Calculated properties

At the HSE level, KTlLi4Nb2S8 (Pm, No. 6) shows a calculated smallest direct gap of 3.470 eV and a hole mass (harmonic mean over directions) of 1.682 m_e.
According to HSE, zinc blende CdS (F-43m, No. 216) (uniaxial [111] strain of -1.5%) has a calculated smallest direct gap of 2.089 eV. As measured, unstrained CdS (zincblende, F-43m) has a band gap of 2.4 eV (300 K, direct).
At the GW (G0W0 from r²SCAN) level, Al2S3 (C2/m, No. 12) shows a calculated smallest direct gap of 3.078 eV. Experimentally, Al2S3 (P61) has a band gap of 4.1 eV.
According to GLLB-SC, C6H14F2N2O10Sn2 (P-1, No. 2) (at 3 GPa) has a calculated smallest direct gap of 3.769 eV.
At the r²SCAN0 level, Cs3AuC4N4 (R3c, No. 161) shows a calculated smallest direct gap of 6.263 eV.
At the HSE level, KZnP (P4/nmm, No. 129) shows a calculated smallest direct gap of 1.038 eV.
According to r²SCAN+D4, LaAlP2O6 (R-3m, No. 166) (at 15 GPa) has a calculated smallest direct gap of 3.666 eV.
At the HSE level, GaSb-I (at 3 GPa) shows a calculated smallest direct gap of 1.114 eV. Experimentally, GaSb (zinc blende, F-43m) at ambient pressure has a band gap of 0.72 eV (300 K, optical absorption).
At the r²SCANh level, KMgBiI6 (P312, No. 149) ((0001) biaxial strain, ε = +1.5%) shows a calculated smallest direct gap of 3.720 eV.
At the MN15-L level, BaAl2ZrO6 (P-3m1) (on the lattice of PbAl2ZrO6) shows a calculated smallest direct gap of 2.820 eV.
At the HISS level, SrSn4Se5 (Immm, No. 71) (uniaxial [010] strain of -3%) shows a calculated smallest direct gap of 0.461 eV, an energy relative to the unstrained cell of 11.55 meV/atom and a uniaxial stress, positive in tension of -4.672 GPa.
According to evGW0@PBEsol, La2ZnPtO6 (R-3, No. 148) has a calculated smallest direct gap of 3.476 eV.
According to r²SCAN, PbSnSSe (R-3m) (remark: doubtful: the gap is so narrow that the bands may be crossed or inverted) has a calculated smallest direct gap of 0.089 eV.
At the GFN1-xTB (tight binding) level, lonsdaleite (C) (P63/mmc) (started as lonsdaleite) shows a calculated smallest direct gap of 5.725 eV. In the lab, C (diamond, Fd-3m) shows a smallest direct gap of 7.3 eV (Γ25'v to Γ15c).
At the vdW-DF-cx level, CsIBr2 (P63/mmc, No. 194) shows a calculated smallest direct gap of 2.114 eV.
According to LDA, HfS3 (P21/m, No. 11) (uniaxial [100] strain of +2%) has a calculated smallest direct gap of 0.939 eV. When HfS3 (monoclinic ZrSe3-type, P21/m) is measured, the smallest direct gap is 2.3 eV (nanostructure, UV-vis-NIR absorption).
According to EV93, Li2SnGeSe2S2 (Fmm2, No. 42) has a calculated smallest direct gap of 1.717 eV.
At the HSE06@PBE level, a freestanding sheet of WMoS3Te (under an in-plane biaxial strain of +3.2%) shows a calculated smallest direct gap of 1.575 eV.
According to r²SCANh, Ca2CdPBi (Cmc21, No. 36) (uniaxial [100] strain of -2.25%) has a calculated smallest direct gap of 0.842 eV.
According to HSE, GaIn4P2As3 (R3m, No. 160) has a calculated smallest direct gap of 0.693 eV.
According to HSE, YMoN3 (Ama2, No. 40) has a calculated smallest direct gap of 2.328 eV, a hole mass (harmonic mean over directions) of 0.820 m_e and a median energy of the optical transitions of 6.114 eV.
According to evGW@r²SCAN, GeSi2 (P-3m1, No. 164) ((0001) biaxial strain, ε = +0.5%) has a calculated smallest direct gap of 1.927 eV.
According to HLE17, Sr2Sb2O7 (Imma, No. 74) (-2.4% equibiaxial strain in (001), other strain components zero) has a calculated smallest direct gap of 2.613 eV.
At the GLLB-SC level, AlGaTeSSe (Pc) (+2.25% shear strain between [100] and [010]) shows a calculated smallest direct gap of 3.145 eV.
At the TPSSh level, Ga2Al3AsSb4 (Cm, No. 8) shows a calculated smallest direct gap of 1.087 eV.
According to rVV10, AuSbO4 (C2/c) has a calculated smallest direct gap of 1.735 eV.
According to LDA, KGaSi (P-6m2) has a calculated smallest direct gap of 0.613 eV.
At the LDA level, Hg2Zn4S5Se (R3m, No. 160) shows a calculated smallest direct gap of 0.443 eV.
According to HSE, In4BP3As2 (Imm2, No. 44) has a calculated smallest direct gap of 0.799 eV and a median energy of the optical transitions of 4.495 eV.
At the RS-DDH level, AlP (P42/mnm, No. 136) shows a calculated smallest direct gap of 2.678 eV. In the lab, AlP (phase not stated) shows a smallest direct gap of 3.62 eV (77 K).
At the AM05 level, K2Ag2SeTe (P-6m2) (remark: doubtful: the gap is so narrow that the bands may be crossed or inverted) shows a calculated smallest direct gap of 0.061 eV.
According to r²SCAN, CuPS3 (P42/mnm, No. 136) (at 8 GPa) has a calculated smallest direct gap of 1.359 eV. When CuPS3 (P42/mnm) at ambient pressure is measured, the band gap is 2.2 eV (298 K, UV-vis diffuse reflectance).